Computed values

compound; symmetry; system; theory; remark; result; measured
rorisite (CaClF); P4/nmm; -; r2SCAN; -; "ΔE_hull 0.0 meV per atom; E_coh 4.94 eV per atom; density 3.06 g cm⁻³"; -
Ba8Bi5Br; I-4; -; r2SCAN+rVV10; -; "bromine 4p occupation number per atom 5.8; occupied Br 4p band centre relative to the VBM -4.81 eV"; -
tetragonal CaRh2Ge2; I4/mmm; hole transport; r2SCAN + spin-orbit coupling; The undoped crystal's own electrons and holes change the coefficient by 10 μV/K or more up to 10²¹ per cm³ at 300 K, up to 10²¹ at 600 K and up to 10²¹ at 900 K, and the second set's often at heavier doping and lower temperature too. Those values hang on the overlap, and on giving electrons and holes the same relaxation time. HSE06 gives these bands no gap; "thermopower at 300 K for a doping level of 1e+18 cm⁻³ 0 uV/K; thermopower at 300 K for a doping level of 1e+19 cm⁻³ 0 uV/K; thermopower at 300 K for a doping level of 1e+20 cm⁻³ 0 uV/K; thermopower at 300 K for a doping level of 1e+21 cm⁻³ 0 uV/K"; -
orthorhombic InAlP2S8; P222; -; r2SCAN+rVV10 and r2SCAN; -; "hole Fröhlich coupling constant 1.76; stabilisation energy of the hole polaron 64 meV; polaronic hole mass 2.0 m0; ⟨ħω_LO⟩ 36 meV"; -
Lu2ZnO4; C2/m; -; r2SCAN; -; "ΔE_hull 79 meV per atom; E_coh 6.22 eV per atom; density 8.57 g cm⁻³"; -
triclinic CuAu2PS4; P1; -; r2SCAN; -; "shear elastic modulus 18.7 GPa; Young's modulus of elasticity 46.6 GPa; Poisson coefficient 0.25; density 6.26 g cm⁻³; B 29.2 GPa; universal elastic anisotropy index 1.1"; -
monoclinic HfO2; P21/c; Mg on Hf's site next to Sr on Hf's site; PBE0; the host may rearrange around Mg_Hf–Sr_Hf(-2); binding energy of the complex for (Mg_Hf–Sr_Hf)[−2] from Mg_Hf[0] + Sr_Hf[−2] (positive means attraction) 1.33 eV; -
Ca2GeO4; Imma; (001) surface; r2SCAN+rVV10; about 1.3 eV less on a face of like energy; "surface semi-local DFT electron affinity (EA) 2.46 eV; surface ionisation potential from a semi-local functional 6.26 eV"; -
tetragonal BaHfN2; P4/nmm; Ba-on-Hf antisite defect (Ba_Hf); r2SCAN with HSE06 band edges; -; "ZPL (h⁺ capture at q = -2) 1.43 eV; d_FC (hole capture, initial charge state -2) 0.50 eV; mean phonon energy E_ph for capture of a hole by the -2 charge state 34 meV; Huang–Rhys factor (lower bound) for hole capture in the -2 charge state 14.8; classical activation barrier to radiationless hole capture at a centre of charge -2 0.44 eV; vertical emission energy for radiative hole capture by the -2 state 0.93 eV"; -
6H-Ba3Cr2WO9; P6_3/mmc; for T = 600 K; r2SCAN+U; -; "3rd-order/2nd-order force ratio in percent for thermal displacements with classical statistics 22; four-phonon scattering as a percentage of all scattering of heat-carrying phonons 9; off-diagonal contribution to lattice thermal conductivity in percent 15"; -
tetragonal La2CoAl8; P4/mmm; -; r2SCAN; -; "Co quadrupolar coupling magnitude 18.0 MHz; maximum cobalt nuclear quadrupole resonance (NQR) frequency 3.85 MHz"; -
CdBeS2; P-4m2; electrons; r2SCAN + spin-orbit coupling; -; maximum power factor divided by relaxation time at 900 K with a Seebeck coefficient magnitude of at least 100 μV/K 10 ×10¹⁰ W/(m K² s); -
tetragonal HfZr2In; P4/mmm; -; r2SCAN; -; "plasma frequency ω_p 3.77 eV; root-mean-square Fermi velocity 4.07 ×10⁵ m/s; resistivity–mean free path product (ρλ) 14.5 ×10⁻¹⁶ Ω m²; smallest intraband plasma frequency 3.70 eV; max. plasma freq. 3.81 eV; electrical resistivity times electron mean free path (ρ·λ) for transport along the best axis 14.4 ×10⁻¹⁶ Ω m²"; -
monoclinic VPoS2; C2/m; -; HSE06; -; computed band-gap energy 0.00 eV; -
rhombohedral KEuS2; R-3m; -; r2SCAN+rVV10; -; "plasma frequency ω_p 1.27 eV; root-mean-square Fermi velocity 1.47 ×10⁵ m/s; resistivity–mean free path product (ρλ) 56.7 ×10⁻¹⁶ Ω m²; smallest intraband plasma frequency 0.38 eV; max. plasma freq. 1.54 eV; electrical resistivity times electron mean free path (ρ·λ) for transport along the best axis 40.6 ×10⁻¹⁶ Ω m²"; -
Ti3Cr2C2N3; R3m; -; SCAN+rVV10; -; magnetic moment per atom 0.48 μB per atom; -
cubic CoO; Fm-3m; -; r2SCANh; -; spin magnetic moment of Co 2.58 Bohr magnetons; ordered moment = 3.8 μB (NaCl type, for Co, extrapolated to 0 K)
monoclinic YRuGa2; P2_1/m; -; r2SCAN; -; "Y 4d partial density of states at the Fermi level per eV per Y atom 0.42; Ru 4d partial density of states at the Fermi level per eV per Ru atom 0.72; Ga 4s partial density of states at the Fermi level per eV per Ga atom 0.036; Ga 4p partial density of states at the Fermi level per eV per Ga atom 0.30"; -
PdCrO2; R-3m; -; HSE06; -; computed band-gap energy 0.00 eV; band gap = 0 eV (a metal, no gap)
Rb; Im-3m; -; revPBE; -; length of lattice vector a 5.831 angstrom; a = 5.63 Å (bcc)
CsCl-type CoSi; -; -; HSE06; without LO-TO splitting; highest Γ-point phonon frequency 279 cm^-1; CoSi (P213): highest zone-centre phonon = 420 cm⁻¹ (single crystal, infrared reflectivity)
2H-WSe2; P6_3/mmc; Ag replacing W (Ag_W); r2SCAN+rVV10 with HSE06 band edges; further charges may be stable; "zero-phonon transition energy for electron capture by the q = 0 defect 0.82 eV; E_rel (e⁻ capture at q = 0) 0.08 eV; vertical emission energy for radiative electron capture by the 0 state 0.74 eV; PL band width W(300 K) for electron capture by the 0 state 0.15 eV"; -
RuTeSe; Pmn21; -; PBEsol; -; V/N 20.2 A^3/atom; -
orthorhombic SrCa2MoN4; Pbca; -; HSE06; -; computed band-gap energy 3.45 eV; -
hexagonal Rb4K2BiSb; P-6m2; -; r2SCAN+rVV10; -; "average Bader charge of Rb 0.67 e; average Bader charge of K 0.69 e; average Bader charge of Bi -2.01 e; average Bader charge of Sb -2.05 e"; -
tetragonal Sc3Cu2Ag; P4/mmm; -; r2SCAN; -; "lightness (L*) 68; redness (a*) 7; colour coordinate b* 9; C* (CIELAB color) 12"; -
cubic ScNiPtIn; F-43m; -; r2SCAN; -; total DOS at the Fermi energy calculated with SOC 0.42 per eV per atom; -
cubic K3AsS3; P2_13; -; r2SCAN + spin-orbit coupling; -; "valence-band spin-splitting energy 6 meV; SOC-induced conduction-band spin splitting 10 meV"; -
tetragonal CoPdCu; P4/nmm; -; r2SCAN; -; "mean atoms-in-molecules (AIM) basin volume for Co 10.8 Å3; mean atoms-in-molecules (AIM) basin volume for Pd 15.8 Å3; mean atoms-in-molecules (AIM) basin volume for Cu 11.2 Å3"; -
tetragonal Rb3Na2Cl3F2; I4/mmm; -; r2SCAN+rVV10; -; V/N 25.6 A^3/atom; -
rhombohedral Bi2FeGaO6; R3; -; r2SCAN+U; -; "density 8.58 g cm⁻³; decomposition energy (negative if stable) 36 meV per atom"; -
rhombohedral Mg2InCr3S8; R-3m; -; HSE06; -; computed min. direct gap 2.74 eV; -